Ti2Ga (P63/mmc): calculated and measured properties

Lattice constant a. In the lab it is 4.51 Å (diffraction) and 4.514 Å (B8_2 (Ni2In type)). Calculations give 4.608 Å with vdW-DF2, 4.528 Å with DFT-PBE, 4.43 Å with DFT (LDA), 4.498 Å with vdW-DF3-opt2, 4.519 Å with PBE0, 4.465 Å with PBE+D3, 4.475 Å with DFT-PBEsol, 4.508 Å with r2SCAN+D4, 4.56 Å with B3LYP, 4.583 Å with BLYP, 4.483 Å with revTPSS, 4.434 Å with HSE06+D3, 4.504 Å with DFT-r2SCAN and 4.518 Å with optB88-vdW.

Formation energy. Measurements give -117 kJ/mol, or -0.4042 eV/atom (formation enthalpy, powder, 298 K, direct synthesis calorimetry). Calculations give -0.444 eV/atom with PET-OMAD-S (machine-learned potential), -0.319 eV/atom with BLYP, -0.475 eV/atom with r2SCAN+D3, -0.423 eV/atom with MACE-MPA-0 (a learned potential that was trained on PBE), at its own relaxed structure and not DFT's, -0.46 eV/atom with DFT-r2SCAN, -0.446 eV/atom with DFT-PBEsol, -0.468 eV/atom with DFT (LDA), -0.442 eV/atom with LAK, -0.477 eV/atom with HSEsol, -0.436 eV/atom with PBE+D3, -0.46 eV/atom with DFT-HSE06, -0.402 eV/atom with DFT-PBE, -0.382 eV/atom with BEEF-vdW and -0.259 eV/atom with vdW-DF2.

Lattice constant c. Measurements give 5.501 Å (B8_2 (Ni2In type)) and 5.5 Å (B8_2). Calculations give 5.447 Å with r2SCAN+rVV10, 5.489 Å with PBE0, 5.438 Å with MS2, 5.424 Å with OFR2, 5.332 Å with revPBE+D3, 5.429 Å with optB88-vdW, 5.471 Å with rVV10, 5.385 Å with AM05, 5.468 Å with DFT-PBE, 5.467 Å with BEEF-vdW, 5.308 Å with DFT (LDA), 5.387 Å with DFT-PBEsol, 5.41 Å with optB86b-vdW and 5.369 Å with HSE06+D3.

Volume. Experiment gives 16.15 Å³/atom (diffraction). Calculations give 16.53 Å³/atom with revPBE, 16 Å³/atom with optB88-vdW, 16.84 Å³/atom with LAK, 16.2 Å³/atom with PET-OMat (a learned potential that was trained on PBE), at its own relaxed structure and not DFT's, 16.28 Å³/atom with rVV10, 16.21 Å³/atom with DFT-HSE06, 15.05 Å³/atom with DFT (LDA), 15.56 Å³/atom with AM05, 16.2 Å³/atom with DFT-PBE, 16.25 Å³/atom with MACE-MPA-0 (a learned potential that was trained on PBE), at its own relaxed structure and not DFT's, 15.77 Å³/atom with r2SCAN+D3, 17 Å³/atom with vdW-DF2, 16.11 Å³/atom with DFT-r2SCAN and 15.57 Å³/atom with DFT-PBEsol.